DFT results

1. Na2Cu2P2O7F2 (C2/c): DFT-r2SCAN elastic tensor component C46 -2.6 GPa
2. zinc-blende CdTe (F-43m), -2% biaxial strain in the (110) plane: PET-OMAD-S+D3(BJ) (machine-learned potential) cell volume per atom 32.3 A^3/atom [measured: unstrained CdTe (F-43m): volume = 34.01 Å³/atom (diffraction)]
3. rock-salt MgSe (Fm-3m), Sc on Mg's site: r²SCAN with HSE06 band edges (remark: further charges may be stable) 0–0 transition energy for hole capture starting from charge state 0 2.15 eV, lattice relaxation energy for hole capture by the 0 charge state 0.40 eV, mean energy of the phonons coupled to hole capture by a centre of charge 0 32 meV, lower limit on the Huang–Rhys factor for hole capture by a center of charge 0 12.7, classical energy barrier for hole capture by multiphonon emission at charge 0 1.88 eV, peak emission energy Eem for hole capture at charge 0 (if radiative) 1.74 eV
4. VRbSbI6 (P312): r²SCAN+U+rVV10 E_hull 54 meV/atom, ρ 4.34 g cm⁻³, formation energy E_f calculated with spin–orbit coupling (SOC) -0.748 eV per atom
5. GaNiHf (P-62c): DFT-r2SCAN abs. cross section per particle volume (small sphere in water, 400–700 nm) 11 μm²/μm³, abs. cross section per particle volume (small sphere in water, 700–1350 nm) 3.5 μm²/μm³
6. GaZn2AgS4 (I-42m): AMSET without the carriers' screening of phonons (r²SCAN's bands fitted to HSE06's, with spin-orbit coupling) relative contribution of polar optical phonons to hole scattering in the pure crystal at 600 K 94 %, AMSET p-type PF_best/PF_worst at 600 K and the optimal doping for the best axis 1.2, (S²σ)_max for hole doping along the highest-PF axis (AMSET, T = 600 K) 12.2 μW/(cm K²), p-type conductivity at p = 10¹⁹ cm⁻³ and 600 K (AMSET) 8 S/cm, μh (p = 10¹⁹ cm⁻³, 600 K, AMSET) 5 cm²/Vs
7. Cu2Al2Rh (P4/m), superlattice, 1/1 stacking: BEEF-vdW formation energy from the elements -0.42 eV per atom
8. orthorhombic sodium tantalum oxide (Pnma), temp. 600 K: DFT-r2SCAN lattice contribution to the thermal conductivity along a within one grain of size 100 nm 2.6 W/mK, lattice thermal conductivity along the b axis within a single 100 nm grain 2.5 W/mK, lattice contribution to the thermal conductivity along c within one grain of size 100 nm 2.7 W/mK
9. Ti2ZrMoO8 (P422): SCAN net magnetic moment μ 0.17 μB per atom
10. UO2(OH)2 (Cmce), electrons: HSE06 with spin–orbit coupling (remark: The electrons are so heavy that they may hop rather than move in bands, which the calculation assumes) maximum power factor per unit relaxation time (PF/τ) at 300 K 10 ×10¹⁰ W/(m K² s), maximum power factor per unit relaxation time (PF/τ) at 600 K 14 ×10¹⁰ W/(m K² s), maximum power factor per unit relaxation time (PF/τ) at 900 K 13 ×10¹⁰ W/(m K² s)
11. ordered Mg0.5Cd0.5Te0.75Se0.25 (C2), Te_Se center, at the chemical potential limit most favorable to the defect: r²SCAN+rVV10 with HSE06 band edges (remark: Its formation energy is below zero at every Fermi level, so either the crystal takes up this defect in bulk, or a competing phase that would limit it isn't listed) formation energy in the +2 charge state with the Fermi level at the valence band maximum 0.29 eV, formation energy in the 0 charge state with the Fermi level at the valence band maximum -0.25 eV
12. Cs2H2SSe (P-1), 1.5 GPa: DFT-r2SCAN onset of the high-absorption region (α ≥ 10/μm) 4.427 eV, reflectivity at 589 nm 10.54 %, RI at 589 nm 1.961, optical constant k at λ = 589 nm 0.000, RI at 193 nm 2.011, optical constant k at λ = 193 nm 0.905
13. BaPH (R3m): DFT-r2SCAN in-plane (ab) electron effective mass 0.51 m₀, electron effective mass along c 0.39 m₀
14. amorphous Bi39Ta33Hf28 oxide: r²SCAN+rVV10 (remark: a learned potential made the glass) amorphous limit of thermal conductivity (Cahill–Pohl) at 300 K 0.68 W/mK, Cahill–Pohl κ_min(T → ∞) 0.72 W/mK, longitudinal acoustic velocity 3.70 km/s, shear-wave velocity VS 1.97 km/s
15. VCrSe3 (P21/m): DFT-r2SCAN chromium electric field gradient (Vzz) -0.40 ×10²¹ V/m², asymmetry parameter of the electric field gradient at Cr 0.40, magnitude of CQ(Cr) 1.44 MHz, highest Cr NQR frequency 0.739 MHz, vanadium electric field gradient (Vzz) 2.82 ×10²¹ V/m², asymmetry parameter of the electric field gradient at V 0.58
16. SrAgGaN (P4/nmm): PET-MAD-S 1.6 (machine-learned potential) lowest ω_opt(Γ) (< 0 if imaginary) 71.08 cm⁻¹
17. Cu2Hg0.25Mn0.75GeS4 (Pmn21), statistically disordered mixed crystal: DFT-r2SCAN mixing energy 1.3 meV/atom, symmetric Margules parameter W 0.057 eV per shared site, net spin magnetization 0.00 μB per atom, ρ 4.53 g cm⁻³, departure of the cell volume from Vegard's law (positive if larger) 0.0 %
18. Ge5Si11 (Cm), Ge vacancy, site 2a at 0.87 0 0.06, in the growth that favours it most: r²SCAN with HSE06 band edges formation energy in the +2 charge state with the Fermi level at the valence band maximum 4.00 eV, formation energy in the +1 charge state with the Fermi level at the valence band maximum 3.49 eV, formation energy in the 0 charge state with the Fermi level at the valence band maximum 3.24 eV, formation energy in the -1 charge state with the Fermi level at the valence band maximum 3.80 eV, formation energy in the -2 charge state with the Fermi level at the valence band maximum 4.73 eV, formation energy in the -3 charge state with the Fermi level at the valence band maximum 6.20 eV
19. La2Sb2O7 (P1): DFT-r2SCAN formation energy from the elements -2.54 eV per atom
20. Sc2GeBr2 (R-3m): r²SCAN+rVV10 average phonon frequency 160 cm⁻¹, Debye temperature θD from the average phonon frequency 306 K, largest phonon band gap 0 cm⁻¹, zero-point vibrational energy 29.7 meV/atom, specific heat cv at 298 K 0.366 kJ/(kg K)
21. wurtzite AlN (P63mc), interstitial N: DFT-r2SCAN charge-state transition level (+3/+2) referenced to the VBM -0.53 eV, charge-state transition level (+2/+1) referenced to the VBM -0.03 eV, charge-state transition level (+1/0) referenced to the VBM 1.70 eV, charge-state transition level (0/-1) referenced to the VBM 2.13 eV, charge-state transition level (-1/-3) referenced to the VBM 4.40 eV
22. orthorhombic Al6Mn: DFT-r2SCAN linear strain along a (%) per 1% increase in volume 0.29, Δb/b (%) per 1% ΔV/V 0.32, percent c-axis strain at 1% volumetric strain 0.39
23. La2Zn3InGa4 (P-4m2): DFT-r2SCAN (remark: metallic, and in good metals electrons carry most of the heat) ratio of bulk to shear moduli (K/G) 1.81, vl 4.33 km/s, vt 2.45 km/s, Debye sound velocity vD 2.72 km/s, Debye temperature 296 K, minimum lattice thermal conductivity 0.69 W/mK
24. K2CaH4F8 (P4/nnc), (001) face: DFT-r2SCAN E_surf 0.25 J m-2